At the HISS level, Tl2Hg3Te4 (C2/c) (geometry optimized at the r²SCAN+rVV10 level) shows a computed band gap of 1.6 eV. In experiments on it, the optical gap is 0.9 eV (at an unstated temperature).

At the r2SCAN level, TiV2C3 (C2/m) shows a computed band gap of 0.0 eV.

According to r2SCAN+rVV10, Cd3SnSe3Te (Amm2) (keeping the Pb3SnSe3Te lattice) has a computed band gap of 0.0 eV.

According to HSE06, a (11-20) film of CdInPSe (thickness ≈ 8 Å, indices referred to the ordered cell, Sb substituted for the outermost P) has a computed band gap of 2.0 eV.